In the laboratory, PuO2 (fluorite, Fm-3m, 12 atoms per cell, 298 K) shows a conventional cell volume of 157 Å³.
According to lab measurements, SrB12H12O8 (R-3, hexagonal axes, Z = 3, diffraction) has a conventional cell volume of 1300 Å³.
According to lab measurements, LiCaSi2 (Pnma, Z = 4, diffraction) has a conventional cell volume of 324 Å³.
According to lab measurements, TbZnB5O10 (P21/c, Z = 4, diffraction) has a conventional cell volume of 612 Å³.
In the laboratory, BaNa2Ti2Si4O14 (Ima2, Z = 4, diffraction) shows a conventional cell volume of 1170 Å³.
In the laboratory, C4H3CdI2N2 (P21/c, Z = 4, 223 K, diffraction) shows a conventional cell volume of 796 Å³.
In the laboratory, Cs3LaN18 (P-1, Z = 2, diffraction) shows a conventional cell volume of 837 Å³.
In the laboratory, SrCsFe4As4 (1144, P4/mmm, Z = 1) shows a conventional cell volume of 210 Å³.
In the laboratory, Zn2Mo3O8 (P63mc, Z = 2, single crystal, single-crystal X-ray diffraction) shows a conventional cell volume of 287 Å³.
According to lab measurements, La2O3 (cubic, Ia-3, 80 atoms per cell, X-ray powder diffraction) has a conventional cell volume of 1490 Å³.
In the laboratory, Cr5S6 (P-31c, Z = 2, diffraction) shows a conventional cell volume of 357 Å³.
According to lab measurements, ScAu2 (MoSi2 type, I4/mmm, 6 atoms per cell) has a conventional cell volume of 107 Å³.
According to lab measurements, Fe2O3 (hematite (alpha), R-3c, hexagonal axes, 30 atoms per cell) has a conventional cell volume of 302 Å³.
In the laboratory, Co2AlTi (L2_1 (Heusler), Fm-3m, 16 atoms per cell) shows a conventional cell volume of 200 Å³.
In the laboratory, Sm2CuTe2S2O14 (P-1, 21 atoms per cell, 298 K, diffraction) shows a conventional cell volume of 290 Å³.
In the laboratory, CuCl (cF8, F-43m, Z = 4) shows a conventional cell volume of 158 Å³.
In the laboratory, SnBr2 (Pnma, 12 atoms per cell, X-ray powder diffraction) shows a conventional cell volume of 374 Å³.
In the laboratory, CaMn4Cu3O12 (Im-3, 40 atoms per cell, diffraction) shows a conventional cell volume of 380 Å³.
According to lab measurements, CoSe (NiAs type, P63/mmc, Z = 2) has a conventional cell volume of 60 Å³.
According to lab measurements, Al2SiO5 (P-1, 32 atoms per cell, diffraction) has a conventional cell volume of 294 Å³.
In the laboratory, Cr2MoO6 (P42/mnm, Z = 2, 4 K, neutron powder diffraction) shows a conventional cell volume of 185 Å³.
According to lab measurements, Mo3Ga (cubic, Pm-3n, 8 atoms per cell) has a conventional cell volume of 120 Å³.
According to lab measurements, Ce2Zr2O7 (pyrochlore, Fd-3m, 88 atoms per cell, powder XRD) has a conventional cell volume of 1220 Å³.
In the laboratory, LiMnO2 (I41/amd, 32 atoms per cell, diffraction) shows a conventional cell volume of 295 Å³.
According to lab measurements, HgSe (F-43m, 8 atoms per cell, diffraction) has a conventional cell volume of 225 Å³.
According to lab measurements, Pt3Zn (L1_2, Pm-3m, 4 atoms per cell, below about 800 C) has a conventional cell volume of 59 Å³.
In the laboratory, La2O3 (Ia-3, Z = 16, powder) shows a conventional cell volume of 1480 Å³.
According to lab measurements, Nd2Zr2O7 (pyrochlore, Fd-3m, Z = 8, single crystal, 6 K, neutron diffraction) has a conventional cell volume of 1210 Å³.
According to lab measurements, K2Mg2S3O12 (P213, Z = 4, diffraction) has a conventional cell volume of 976 Å³.
According to lab measurements, Ga3Co (P42/mnm, 16 atoms per cell, diffraction) has a conventional cell volume of 250 Å³.
In the laboratory, ReP2H18C6Cl4 (P21/c, 62 atoms per cell, 213 K, diffraction) shows a conventional cell volume of 734 Å³.
In the laboratory, BaVS3 (P63/mmc, 10 atoms per cell, diffraction) shows a conventional cell volume of 221 Å³.